First-principles data

formula; space group; system; theory; remark; result; experiment
amorphous Ge26Ga8Te66; -; -; r2SCAN+rVV10; a learned potential made the glass; "vibrational entropy at 300 K 5.58 k_B per atom; zero-point energy 20.8 meV/atom"; -
amorphous Zr54La31Hf15 oxide; -; -; r2SCAN+rVV10; a learned potential made the glass; "vibrational entropy at 300 K 2.57 k_B per atom; zero-point energy 62.2 meV/atom"; -
Fe2S3N; C2/m; C2/m order with 50% unlike pairs; PBEsol+DMFT; -; electronic heat capacity coefficient γ 10.440 mJ/(mol K²); -
lanthanum iron boride La₂Fe₃B₅; C2; -; r²SCAN; -; "energy above hull 112 meV/atom; cohesive energy 5.56 eV/atom; states at Fermi level 0.39 per eV per atom; unenhanced Sommerfeld coefficient 9.2 mJ/(mol K²); density 6.36 g/cm³"; -
La₅Tl₃ intermetallic; I4/mcm; -; r²SCAN; -; "energy above hull 0.0 meV/atom; cohesive energy 3.72 eV/atom; states at Fermi level 0.72 per eV per atom; unenhanced Sommerfeld coefficient 13.60 mJ/(mol K²); density 8.15 g/cm³; formation energy with spin-orbit coupling -0.529 eV/atom"; -
ScAgSn; P-62m; -; r²SCAN; -; "energy above hull 8 meV/atom; cohesive energy 3.88 eV/atom; states at Fermi level 0.18 per eV per atom; unenhanced Sommerfeld coefficient 1.29 mJ/(mol K²); density 7.05 g/cm³; formation energy with spin-orbit coupling -0.493 eV/atom"; -
MnP-type FeAs; -; -; r²SCAN; -; "isochoric heat capacity (50 K) 7.8 J/(mol K); isochoric heat capacity (100 K) 26.4 J/(mol K); isochoric heat capacity (200 K) 41.6 J/(mol K); isochoric heat capacity (298 K) 46.0 J/(mol K); isochoric heat capacity (600 K) 48.8 J/(mol K); isochoric heat capacity (1000 K) 49.6 J/(mol K)"; heat capacity 50.36 J/(mol K) (westerveldite, 298.15 K)
NdPt₄In intermetallic; F-43m; -; r²SCAN; 4f levels left out; "energy above hull 0.0 meV/atom; states at Fermi level 0.54 per eV per atom; unenhanced Sommerfeld coefficient 7.62 mJ/(mol K²); density 15.39 g/cm³; formation energy with spin-orbit coupling -0.844 eV/atom"; -
calcium iridium germanide Ca₂Ir₂Ge; C2/c; -; r²SCAN; -; "energy above hull 0.0 meV/atom; cohesive energy 5.17 eV/atom; states at Fermi level 0.18 per eV per atom; unenhanced Sommerfeld coefficient 2.15 mJ/(mol K²); density 8.60 g/cm³; formation energy with spin-orbit coupling -0.693 eV/atom"; -
magnesium tin oxide MgSn₂O₅; Cmcm; -; r²SCAN; -; "isochoric heat capacity (50 K) 18.4 J/(mol K); isochoric heat capacity (100 K) 56.8 J/(mol K); isochoric heat capacity (200 K) 116.0 J/(mol K); isochoric heat capacity (298 K) 149.6 J/(mol K); isochoric heat capacity (600 K) 184.0 J/(mol K); isochoric heat capacity (1000 K) 193.6 J/(mol K)"; -
barium scandium fluoride BaSc₂F₈; C2/m; -; r²SCAN; -; "vibrational entropy (50 K) 14 J/(mol K); vibrational entropy (100 K) 59 J/(mol K); vibrational entropy (200 K) 164 J/(mol K); vibrational entropy (298 K) 251 J/(mol K); vibrational entropy (600 K) 426 J/(mol K); vibrational entropy (1000 K) 562 J/(mol K)"; -
barium indium oxide Ba₉In₃O₂; P-3m1; -; r²SCAN; -; "energy above hull 33 meV/atom; cohesive energy 3.30 eV/atom; states at Fermi level 0.95 per eV per atom; unenhanced Sommerfeld coefficient 31.2 mJ/(mol K²); density 5.13 g/cm³"; -
Hf₂Ni₃Cu₂ intermetallic; C2/m; -; r²SCAN; -; "energy above hull 77 meV/atom; cohesive energy 5.23 eV/atom; states at Fermi level 0.70 per eV per atom; unenhanced Sommerfeld coefficient 11.55 mJ/(mol K²); density 11.36 g/cm³; formation energy with spin-orbit coupling -0.313 eV/atom"; -
ordered Mn₃Si₁.₅Ge₀.₅; R3m; -; PBEsol+DMFT; -; electronic heat capacity coefficient γ 50.55 mJ/(mol K²); -
glassy Al–B–Si–Sr–O (21.1 at.% Al, 9.8 at.% B, 6.3 at.% Si, 2 at.% Sr and 60.9 at.% O); -; -; r2SCAN+rVV10; a learned potential made the glass; "vibrational entropy at 300 K 1.66 k_B per atom; zero-point energy 102 meV/atom"; -
Ni-doped AuAl₂ (Ni on 1/7 Au sites); -; -; r²SCAN; -; "volume change on forming from the elements 9.51 %; heat of formation -0.483 eV/atom; energy above competing phases 0.0088 eV/atom"; -
TaCo₂Cu intermetallic; I4/mmm; -; r²SCAN; -; "energy above hull 35 meV/atom; cohesive energy 5.39 eV/atom; states at Fermi level 0.53 per eV per atom; unenhanced Sommerfeld coefficient 5.04 mJ/(mol K²); density 11.98 g/cm³; formation energy with spin-orbit coupling -0.072 eV/atom"; -
CsReF6; R-3; -; r²SCAN; -; "isochoric heat capacity (50 K) 71.2 J/(mol K); isochoric heat capacity (100 K) 110.4 J/(mol K); isochoric heat capacity (200 K) 148.0 J/(mol K); isochoric heat capacity (298 K) 168.0 J/(mol K); isochoric heat capacity (600 K) 189.6 J/(mol K); isochoric heat capacity (1000 K) 196.0 J/(mol K)"; -
Ni₃Sn₄ intermetallic; R-3m; -; r²SCAN; -; "energy above hull 12 meV/atom; cohesive energy 4.02 eV/atom; states at Fermi level 0.35 per eV per atom; unenhanced Sommerfeld coefficient 5.81 mJ/(mol K²); density 8.48 g/cm³; formation energy with spin-orbit coupling -0.164 eV/atom"; Ni3Sn4 (C2/m): density 8.65 g/cm³ (298 K), formation enthalpy -168 kJ/mol (solution calorimetry in liquid tin)
La₆AuIn₃ intermetallic; Pnnm; -; r²SCAN; -; "energy above hull 84 meV/atom; cohesive energy 3.95 eV/atom; states at Fermi level 0.63 per eV per atom; unenhanced Sommerfeld coefficient 14.9 mJ/(mol K²); density 7.02 g/cm³; formation energy with spin-orbit coupling -0.546 eV/atom"; -
Mn₃Co intermetallic; Pmmm; -; PBEsol+DMFT; -; electronic heat capacity coefficient γ 25.656 mJ/(mol K²); -
melt-quenched amorphous ZrCo (atomic ratio Zr:Co = 65:35); -; -; r²SCAN; a learned potential made the glass; "vibrational entropy at 300 K 4.46 k_B per atom; zero-point energy 26.7 meV/atom"; -
La2Zn15Ga2; R-3m; -; r²SCAN; -; "energy above hull 41 meV/atom; cohesive energy 2.17 eV/atom; states at Fermi level 0.21 per eV per atom; unenhanced Sommerfeld coefficient 9.5 mJ/(mol K²); density 7.43 g/cm³"; -
Mn3Ru; Cmcm; -; r²SCAN; -; "energy above hull 19 meV/atom; cohesive energy 4.13 eV/atom; states at Fermi level 0.62 per eV per atom; unenhanced Sommerfeld coefficient 5.80 mJ/(mol K²); density 7.96 g/cm³"; -